Calculated properties

1. MgAgAs (space group F-43m): HSE06 computed energy band gap 0.14 eV
2. cubic ZrC: rev-vdW-DF2 computed energy band gap 0.00 eV
3. Zr4O2N3F3 (space group P1): r2SCAN+D4 computed energy band gap 2.95 eV
4. SrPb2I6 (space group P-31m): HSE06 computed energy band gap 3.47 eV
5. NbSBr (space group R3m): HSE06 computed energy band gap 1.15 eV
6. CsRb2Ag3P2 (space group R-3m): HSEsol computed energy band gap 1.92 eV
7. Cs2SnI3Br3 (space group Pmn2_1): HSE06 computed energy band gap 1.32 eV [observed: Cs2SnI3Br3 (cubic, Fm-3m): band gap 1.43 eV]
8. SnGeSi4O12 (space group C222): HSEsol computed energy band gap 5.43 eV
9. TiMo2 (space group I4/mmm): r2SCAN+rVV10 computed energy band gap 0.00 eV
10. Cs4Pb9 (space group R32): r2SCAN computed energy band gap 0.87 eV
11. alpha-NiS (space group P63/mmc), -2.4% uniaxial strain along [1-100]: r2SCAN computed energy band gap 0.00 eV [observed: unstrained NiS (hexagonal NiAs-type, low-temperature phase, P63/mmc): band gap 0.15 eV (single crystal, optical reflectivity)]
12. BaSi2O2N2 (space group Cmc2_1): PBE computed energy band gap 3.12 eV [observed: BaSi2O2N2 (phase not stated): band gap 6.6 eV]
13. LiAlTe2 (space group I-42d): HSE06 computed energy band gap 3.09 eV
14. Y2AlO3Cl3 (space group C2/m): HSE06 computed energy band gap 5.16 eV
15. ordered Na1.5Li1.5Sb (space group P3m1), using the Na3Li3As2 cell parameters: GW (G0W0 from PBEsol) computed energy band gap 1.28 eV
16. Nb2CH (space group P3m1): r2SCAN computed energy band gap 0.00 eV
17. Rb6TeSe2 (space group Immm): PBEsol computed energy band gap 1.82 eV
18. PdTiS2 (space group R-3m): r2SCAN computed energy band gap 0.00 eV
19. Ga7P6As (space group Imm2), -2% uniaxial strain along [100]: PBE computed energy band gap 1.18 eV
20. SrGaSnH (space group P3m1), -0.8% biaxial strain in the (0001) plane: PBE+D3(BJ) computed energy band gap 0.38 eV
21. AgSb2Se3Cl (space group C2/m): HSE06 with spin-orbit coupling computed energy band gap 1.52 eV
22. beta-Ga2O3, (100) facet, 17.9 Å thick layer: HSE06@PBE computed energy band gap 3.94 eV [observed: bulk Ga2O3 (β, C2/m): optical gap 4.7 eV (single crystal, (100) face, UV transmission)]
23. VAsO5 (space group P-1): LDA+U computed energy band gap 1.57 eV
24. zinc-blende ZnSe (space group F-43m), at a pressure of 1.5 GPa: GW (G0W0 from PBE) computed energy band gap 2.23 eV [observed: ZnSe (F-43m) at ambient pressure: band gap 2.7 eV (bulk)]